First-principles data

| crystal | symmetry | case | theory | theoretical VBM–CBM gap [eV] | experiment |
|---|---|---|---|---|---|
| LaMn2SiN | Cmcm | under uniaxial strain of -1.5% in the [100] direction | DFT-PBEsol | 0.00 | - |
| ordered In0.2Al0.8Sb | Imm2 | - | PBEsol0 | 2.18 | - |
| Rb3SbTe4 | R3c | start: HSE06 | G₀W₀@HSE06 with spin-orbit coupling | 2.00 | - |
| ordered NaBr0.2I0.8 | I4/mmm | - | hybrid DFT (HSE06) | 4.65 | - |
| wurtzite AlN | P63mc | - | GW (G₀W₀@r2SCAN) | 6.36 | band gap 6.0 eV (direct) |
| AuB3 | P-6m2 | on the lattice of IrB3 | MS-B86bl | 0.00 | - |
| C11H8N2 | Cc | - | hybrid DFT (HSE06) | 3.44 | - |
| BaPt3GeSi | Cmcm | - | hybrid DFT (HSE06) | 0.00 | - |
| VNi2Al5 | I4/mmm | - | DFT (r2SCAN) | 0.00 | - |
| LaB4C4 | P-6m2 | -1.2% biaxial strain in the (0001) plane | DFT (LDA) | 0.00 | - |
| NaCdF3 | R3c | - | hybrid DFT (HSE06) | 5.51 | - |
| ordered Hf0.5Ti0.5C | R-3m | - | DFT (r2SCAN) | 0.00 | - |
| SC16 GaAs | - | under uniaxial strain of +2% in the [001] direction | hybrid DFT (HSE06) | 0.00 | unstrained GaAs (F-43m): band gap 1.4 eV (300 K) |
| Cs2KRbAu4Se4 | Imm2 | -2% uniaxial strain along [100] | SCAN | 1.99 | - |
| CdZnSi2As4 | I-4 | - | TASK | 1.97 | - |
| chalcopyrite AgAlS2 | I-42d | - | B1WC | 3.07 | band gap 3.19 eV (single crystal, 300 K, thermoreflectance) |